First-principles data

compound, space group, case, observed, method, remark, average volume per atom [Å³ per atom]
Re2BeSi3, "P3_112, No. 151", -, -, DFT-r2SCAN, -, 12
NaCl-type BaO, -, -, -, DFT-PBE, -, 22
Nb2BeGe, P21/m, -, -, DFT-r2SCAN, -, 15
BaNb2O3(PO4)2, "Cm, No. 8", -, -, DFT-r2SCAN, -, 15
AgMgF3, "R-3c, No. 167", -, -, DFT-r2SCAN, -, 12
BiCuF6, R-3m, -, -, DFT-r2SCAN, -, 12
BaAgSb, P63/mmc, -, volume = 30.99 Å³/atom (diffraction), DFT-PBEsol, -, 30
VZr2N3, "I4/mmm, No. 139", -, -, DFT (LDA), not the ground state; doubtful, 11
rock-salt SrS, "Fm-3m, No. 225", at 2 GPa, SrS (Fm-3m) at ambient pressure: volume = 27.26 Å³/atom (diffraction), DFT-r2SCAN, -, 27
NaAsF6, "C2, No. 5", -, -, DFT-r2SCAN, -, 14
(C4H6O4)(Br2), "P-1, No. 2", -, -, r2SCAN+D4, -, 13
antifluorite Na2Se, "Fm-3m, No. 225", -, volume = 26.31 Å³/atom (diffraction), DFT-r2SCAN, -, 26
CaMg2As2, "P-3m1, No. 164", -, volume = 23.26 Å³/atom (diffraction), PET-OMat-S+D3(BJ) (machine-learned potential), -, 23
Cs2SrCaTh2Cl14, "Cmcm, No. 63", -, -, r2SCAN+rVV10, -, 29
TbMg8, "P-3m1, No. 164", no spin, -, DFT-PBE, -, 24
delafossite YCuO2, R-3m, -, -, DFT-PBE, -, 16
TaMo2, "I4/mmm, No. 139", -, -, DFT-r2SCAN, -, 16
Rh2Pd2Be3Al, P4/mmm, -, -, DFT-r2SCAN, -, 12
Pa2SbP, "R-3m, No. 166", -, -, DFT-r2SCAN, -, 25
B1 TiC, -, +1.6% biaxial strain in the (110) plane, unstrained TiC (Fm-3m): volume = 10.13 Å³/atom (diffraction), GFN1-xTB (tight binding), -, 10
hexagonal diamond Si, P63/mmc, +1.5% biaxial strain in the (10-10) plane, "unstrained Si (Fd-3m): volume = 20.02 Å³/atom (300 K, diffraction)", GFN1-xTB (tight binding), -, 22
Ti2TaNbC4, P4/mmm, -, -, optB88-vdW, -, 11
zinc-blende ZnSe, F-43m, -, volume = 22.76 Å³/atom (diffraction), PW91, -, 23
trigonal Ti2C, "R-3m, No. 166", -, -, DFT-PBE, -, 13